MgO6RuSb [P42nm] | DFT (r2SCAN) | phonon contribution to the entropy (T = 50 K): 4.5 J/(mol K) | phonon contribution to the entropy (T = 100 K): 25.2 J/(mol K) | phonon contribution to the entropy (T = 200 K): 84.6 J/(mol K) | phonon contribution to the entropy (T = 298 K): 141.3 J/(mol K) | phonon contribution to the entropy (T = 600 K): 271.8 J/(mol K) | phonon contribution to the entropy (T = 1000 K): 380.7 J/(mol K)
CoCuLaSi2 [P4/nmm] | PBEsol+DMFT | Sommerfeld coefficient: 8.810 mJ/(mol K²)
rhombohedral lanthanum aluminum oxide (LaAlO3) [R-3c] | DFT (r2SCAN) | mean atomic volume Vat (T = 300 K): 11.04 Å³ per atom | mass density at 300 K: 6.44 g cm⁻³ | static bulk modulus: 200 GPa | inverse compressibility at 0 K: 195 GPa | inverse compressibility at 300 K: 192 GPa | constant-pressure heat capacity at 300 K: 95.5 J/(mol K) [experimental value: volume 10.85 Å³/atom (diffraction), density 6.51 g/cm³ (rhombohedral perovskite), bulk modulus 195.8 GPa (average of Carpenter et al.'s measured elastic constants), heat capacity 185.29 J/(mol K) for La2Al2O6 (298 K)]
AsCeORu [P4/nmm] | DFT (r2SCAN) | energy above the convex hull: 0.0 meV per atom | crystal binding energy relative to isolated atoms: 6.05 eV/atom | Fermi-level density of states: 0.60 per eV per atom | bare Sommerfeld coefficient: 5.64 mJ/(mol K²) | calculated density: 8.02 g cm⁻³
AlCaNiO6Pr [R3], element: Ni | r2SCAN, harmonic, at constant volume | constant-volume heat capacity at 298 K (r2SCAN, harmonic approximation): 190 J/(mol K)
Ni3Sr2 [P-3m1] | r2SCAN+rVV10 | energy above the convex hull: 0.0 meV per atom | crystal binding energy relative to isolated atoms: 3.75 eV/atom | Fermi-level density of states: 0.64 per eV per atom | bare Sommerfeld coefficient: 7.55 mJ/(mol K²) | calculated density: 4.74 g cm⁻³
Ga2In3NiY3 [P-62m] | DFT (r2SCAN) | energy above the convex hull: 0.0 meV per atom | crystal binding energy relative to isolated atoms: 4.02 eV/atom | Fermi-level density of states: 0.28 per eV per atom | bare Sommerfeld coefficient: 5.85 mJ/(mol K²) | calculated density: 6.94 g cm⁻³
Cr2Rh4Ru3 [P-1] | DFT (r2SCAN) | energy above the convex hull: 70 meV per atom | crystal binding energy relative to isolated atoms: 5.32 eV/atom | Fermi-level density of states: 0.88 per eV per atom | bare Sommerfeld coefficient: 18.72 mJ/(mol K²) | calculated density: 11.23 g cm⁻³
CrFe6Ge [Pm-3] | DFT (r2SCAN) | energy above the convex hull: 105 meV per atom | crystal binding energy relative to isolated atoms: 4.36 eV/atom | Fermi-level density of states: 0.59 per eV per atom | bare Sommerfeld coefficient: 11.12 mJ/(mol K²) | calculated density: 7.73 g cm⁻³
Hf4VRu5 [P4/mmm] | DFT (r2SCAN) | energy above the convex hull: 44 meV per atom | crystal binding energy relative to isolated atoms: 6.87 eV/atom | Fermi-level density of states: 0.28 per eV per atom | bare Sommerfeld coefficient: 6.5 mJ/(mol K²) | calculated density: 13.02 g cm⁻³ | formation energy E_f calculated with spin–orbit coupling (SOC): -0.721 eV/atom
Fe6Ge6Y [Cmcm] | DFT (r2SCAN) | energy above the convex hull: 2 meV per atom | crystal binding energy relative to isolated atoms: 4.47 eV/atom | Fermi-level density of states: 0.35 per eV per atom | bare Sommerfeld coefficient: 10.8 mJ/(mol K²) | calculated density: 7.70 g cm⁻³
CuRu4Ta3 [Pmmm] | DFT (r2SCAN) | energy above the convex hull: 7 meV per atom | crystal binding energy relative to isolated atoms: 6.97 eV/atom | Fermi-level density of states: 0.27 per eV per atom | bare Sommerfeld coefficient: 5.12 mJ/(mol K²) | calculated density: 13.98 g cm⁻³ | formation energy E_f calculated with spin–orbit coupling (SOC): -0.362 eV/atom
CdTaTi2 [Fm-3m] | PBEsol+DMFT | Sommerfeld coefficient: 12.720 mJ/(mol K²)
BiO8WY2 [Cmmm] | DFT (r2SCAN) | energy above the convex hull: 131 meV per atom | crystal binding energy relative to isolated atoms: 6.07 eV/atom | Fermi-level density of states: 0.15 per eV per atom | bare Sommerfeld coefficient: 4.3 mJ/(mol K²) | calculated density: 6.91 g cm⁻³ | formation energy E_f calculated with spin–orbit coupling (SOC): -2.588 eV/atom
Ca3Ge2In3Rh [P-62m], (10-10) facet, 6.3 Å thick layer | PBEsol+DMFT | Sommerfeld coefficient: 15.588 mJ/(mol K²)
C4La2Ru [Ibam] | DFT (r2SCAN) | energy above the convex hull: 19 meV per atom | crystal binding energy relative to isolated atoms: 6.67 eV/atom | Fermi-level density of states: 0.15 per eV per atom | bare Sommerfeld coefficient: 2.45 mJ/(mol K²) | calculated density: 6.40 g cm⁻³
Cu2PdTe4 [Imma] | DFT (r2SCAN) | energy above the convex hull: 68 meV per atom | crystal binding energy relative to isolated atoms: 3.12 eV/atom | Fermi-level density of states: 0.58 per eV per atom | bare Sommerfeld coefficient: 9.66 mJ/(mol K²) | calculated density: 7.24 g cm⁻³ | formation energy E_f calculated with spin–orbit coupling (SOC): -0.128 eV/atom
Ge2Te3 [P-31m] | r2SCAN+rVV10 | energy above the convex hull: 19 meV per atom | crystal binding energy relative to isolated atoms: 3.16 eV/atom | Fermi-level density of states: 0.39 per eV per atom | bare Sommerfeld coefficient: 4.55 mJ/(mol K²) | calculated density: 5.95 g cm⁻³ | formation energy E_f calculated with spin–orbit coupling (SOC): -0.036 eV/atom
As4Mg9Te5Zn2 [R-3m] | r2SCAN+rVV10, harmonic | first phonon band gap edge ratio from r2SCAN (upper/lower, 1 when there is no gap): 1 | zero-point vibrational energy (ZPVE) from the r2SCAN meta-GGA: 28.9 meV per atom | DFT (r2SCAN) vibrational entropy at T = 298 K: 714 J/(mol K)
FeLiP [P4/nmm], at a pressure of 1.5 GPa | PBEsol+DMFT | Sommerfeld coefficient: 5.076 mJ/(mol K²) [experimental value: FeLiP (P4/nmm): Sommerfeld coefficient 16.08 mJ/(mol K²) (at low temperatures, from the heat capacity above Tc, on a polycrystal)]
Au2In2Mg [Pmmn] | DFT (r2SCAN) | energy above the convex hull: 19 meV per atom | crystal binding energy relative to isolated atoms: 3.08 eV/atom | Fermi-level density of states: 0.27 per eV per atom | bare Sommerfeld coefficient: 3.20 mJ/(mol K²) | calculated density: 10.14 g cm⁻³ | formation energy E_f calculated with spin–orbit coupling (SOC): -0.425 eV/atom
C6NaS2Sr2 [P3m1] | a learned potential, harmonic, on a structure that the potential relaxed and DFT didn't | first phononic band gap edge ratio from a machine-learned interatomic potential (upper/lower, 1 when there is no gap): 1 | zero-point vibrational energy (ZPVE) from a machine-learning interatomic potential: 101.9 meV per atom | vibrational entropy at 298 K from a machine-learning potential: 205 J/(mol K)
AlW4S8 [F-43m] | DFT (r2SCAN) | energy above the convex hull: 72 meV per atom | crystal binding energy relative to isolated atoms: 5.39 eV/atom | Fermi-level density of states: 0.61 per eV per atom | bare Sommerfeld coefficient: 18.6 mJ/(mol K²) | calculated density: 7.28 g cm⁻³ | formation energy E_f calculated with spin–orbit coupling (SOC): -0.837 eV/atom
AgOTf (AgCSO3F3) [R-3] | r2SCAN+rVV10 | phonon contribution to the entropy (T = 50 K): 49.5 J/(mol K) | phonon contribution to the entropy (T = 100 K): 99.0 J/(mol K) | phonon contribution to the entropy (T = 200 K): 171.0 J/(mol K) | phonon contribution to the entropy (T = 298 K): 225.9 J/(mol K) | phonon contribution to the entropy (T = 600 K): 345.6 J/(mol K) | phonon contribution to the entropy (T = 1000 K): 449.1 J/(mol K)
CoRu3Sn8 [P422] | PBEsol+DMFT | Sommerfeld coefficient: 18.90 mJ/(mol K²)
EuNb2O7Rb2 [I4/mmm] | DFT (r2SCAN) | energy above the convex hull: 0.0 meV per atom | crystal binding energy relative to isolated atoms: 5.90 eV/atom | Fermi-level density of states: 0.26 per eV per atom | bare Sommerfeld coefficient: 7.3 mJ/(mol K²) | calculated density: 5.72 g cm⁻³
AuCsRbSb [P21/m] | r2SCAN+rVV10 | phonon contribution to the entropy (T = 50 K): 63.2 J/(mol K) | phonon contribution to the entropy (T = 100 K): 119.6 J/(mol K) | phonon contribution to the entropy (T = 200 K): 184.4 J/(mol K) | phonon contribution to the entropy (T = 298 K): 223.6 J/(mol K) | phonon contribution to the entropy (T = 600 K): 292.8 J/(mol K) | phonon contribution to the entropy (T = 1000 K): 343.6 J/(mol K)
Al2NdNi [Cmcm] | PBEsol+DMFT | Sommerfeld coefficient: 6.376 mJ/(mol K²)
Mg2ZrTi [P4mm] | PBEsol+DMFT | Sommerfeld coefficient: 7.744 mJ/(mol K²)
C3Ca3N3Rh [P63/m] | DFT (r2SCAN) | heat capacity at constant volume (50 K): 40 J/(mol K) | heat capacity at constant volume (100 K): 95 J/(mol K) | heat capacity at constant volume (200 K): 157 J/(mol K) | heat capacity at constant volume (298 K): 186 J/(mol K) | heat capacity at constant volume (600 K): 220 J/(mol K) | heat capacity at constant volume (1000 K): 235 J/(mol K)
molybdenum(IV) selenide (MoSe2) [Pnnm] | PBEsol+DMFT | Sommerfeld coefficient: 3.801 mJ/(mol K²)
AlNi4PZn [P4/mmm] | PBEsol+DMFT | Sommerfeld coefficient: 18.032 mJ/(mol K²)